Computed values

According to r2SCAN shifted to the HSE06 gap, AlF8HgLi2 (Cmmm, #65) has a n (E ∥ a, λ = 589 nm) of 1.13, a refractive index nb at 589 nm of 1.91 and a refractive index nc at 589 nm of 1.55.
At the r²SCAN level, Zr3CoSi3 (C2/m) shows an elastic stiffness C11 of 306 GPa, an elastic stiffness C12 of 109 GPa, an elastic stiffness C13 of 71.2 GPa, an elastic stiffness C22 of 249 GPa, an elastic stiffness C23 of 99.8 GPa and an elastic stiffness C33 of 294 GPa.
At the r²SCAN level, CoNiRhPt (I-4m2) shows an elastic stiffness C11 of 333 GPa, an elastic stiffness C12 of 157 GPa, an elastic stiffness C13 of 195 GPa, an elastic stiffness C33 of 310 GPa, an elastic stiffness C44 of 152 GPa and an elastic stiffness C66 of 133 GPa.
At the r²SCAN level, AuSb (P63/mmc, #194) shows a reflection dip wavelength λ_dip of 400 nm and a R_min at the reflectivity dip of 56 %.
At the rVV10 level, ordered In0.25Al0.75P0.5Sb0.25As0.25 (Amm2, #38) shows a lowest Γ-point phonon frequency excluding acoustic modes (imaginary reported as negative) of 31.34 cm⁻¹.
At the r²SCAN level, a disordered solid solution of InRhO3 (R-3c, #167) shows a heat of formation of -1.31 eV atom⁻¹.
At the HSE06 level, the pseudobrookite MgO5Ti2(001) surface (outermost layer O, subsurface TiO, from the bulk band edges) shows a surface electron affinity of 3.58 eV.
At the HSE06 level, interstitial N (N_i) in CCdN2 (R-3m, #166) shows a charge-state transition level (0/-) referenced to the VBM of 1.94 eV, a charge-state transition level (0/-) under the CBM of 1.69 eV, a charge-state transition level (-/3-) referenced to the VBM of 2.62 eV and a charge-state transition level (-/3-) under the CBM of 1.01 eV.
At the r²SCAN level, Ca2Cu(AsO4)2·2H2O (P21/c, #14) shows an E above hull of 0.0 meV per atom, a cohesive energy (E_coh) of 4.46 eV atom⁻¹ and a ρ of 3.74 g/cm³.
According to r2SCAN+U, scaled to measurement, CaGeO3 wollastonite (P-1, #2) has a photoluminescence (PL) emission energy of divalent manganese from r2SCAN with a Hubbard U correction of 1.98 eV.
According to r2SCAN+rVV10 shifted to the HSE06 gap, As2GeTe4 (Pnma, #62) has a n (E ∥ a, λ = 589 nm) of 5.40, a refractive index nb at 589 nm of 4.48 and a refractive index nc at 589 nm of 5.48.
At the r²SCAN level, Al5As5GaN (P3m1, #156) (remark: without LO-TO splitting) shows a highest-frequency Γ mode without LO–TO splitting of 727 cm⁻¹.
At the PBE0 level, C17H22B10 (P-1, #2) (P = 0.5 GPa) shows a calculated direct band gap of 3.523 eV.
According to PBEsol, AuMgBi (R-3m) has a bulk modulus B of 69 GPa.
According to HSE06, La2Ni3SnGe4 (P-4m2) has a calculated band gap of 0.00 eV.
According to HSE06+SOC, p-type carriers in NTe3Y3 (P21/c, #14) has a Seebeck coefficient at 300 K and a carrier concentration of 1e+18 cm⁻³ of 377 uV/K, a Seebeck coefficient at 300 K and a carrier concentration of 1e+19 cm⁻³ of 190 uV/K, a Seebeck coefficient at 300 K and a carrier concentration of 1e+20 cm⁻³ of 63 uV/K and a Seebeck coefficient at 300 K and a carrier concentration of 1e+21 cm⁻³ of 28 uV/K.
According to derived from AMSET without the carriers' screening of phonons (r2SCAN's bands fitted to HSE06's, with spin-orbit coupling), and from the phonons' Boltzmann equation (r2SCAN+rVV10), Al2SiTe (I-42d) has a maximum n-type thermoelectric figure of merit at 600 K (κL scaled from 300 K) of 0.197.
At the r2SCAN+rVV10 with HSE06 band edges level, H at an interstitial site (H_i) in Ga4Sb2SeSn (I-42m, #121) (under the most favorable growth conditions for the defect) (remark: further charges may be stable) shows an energy of defect formation with the Fermi level at the gap centre of 1.50 eV.
According to HSE06, H at an interstitial site (H_i) in S2Sr3Te (Immm, #71) has a charge-state transition level (+/-) referenced to the VBM of 1.50 eV and a charge-state transition level (+/-) under the CBM of 1.15 eV.
According to HSE06, O12Rb2RhU3 (R-3m, #166) has a calculated smallest direct band-gap energy Eg,dir of 1.58 eV.
At the r2SCAN+rVV10 level, GaS (R3m, #160) (absolute temperature 300 K) shows an a-axis lattice thermal conductivity of a single 100 nm grain of 18 W m⁻¹ K⁻¹, a lattice thermal conductivity κL of an individual 100 nm crystallite along the b axis of 18 W m⁻¹ K⁻¹ and a lattice thermal conductivity κL of an individual 100 nm crystallite along the c axis of 0.95 W m⁻¹ K⁻¹.
As measured, SbSn (rhombohedral, incommensurately modulated superlattice, R-3m) has a Debye temperature of 208 K (calorimetric, specific heat). At the PET-OMAD-S (machine-learned potential) level, rock-salt SbSn shows a polycrystalline longitudinal sound velocity of 3.579 km s⁻¹, a transverse wave speed cT in a polycrystalline solid of 1.956 km s⁻¹ and a ΘD (elastic) of 213.5 K.
According to HSE06, the O3PRb(001) surface (P21/c, #14) (slab thickness = 12.0 Å) has a calculated direct band gap of 6.463 eV.
At the HSE06 level, germanium replacing silicon at the interface between PtSi(001) and Si(001) (impurity sheet density 0.84×10¹⁴ cm⁻²) (remark: an idealized interface; the same calculation in r2SCAN failed its lab check) shows a relative energy when substituting for Si in the bulk-like region of Si (main interface site = 0) of 0.14 eV, a site energy when replacing a host atom in the third silicon atomic layer, with the main interface site taken as zero of 0.08 eV, a dopant energy on the Si lattice site in the second Si atomic layer from the interface, relative to the primary interface site of 0.03 eV, an energy with respect to the main interfacial site when replacing Si in the first atomic layer of silicon of 0.00 eV and a relative energy (Si site in bulk-like PtSi vs. main interface site) of 0.55 eV.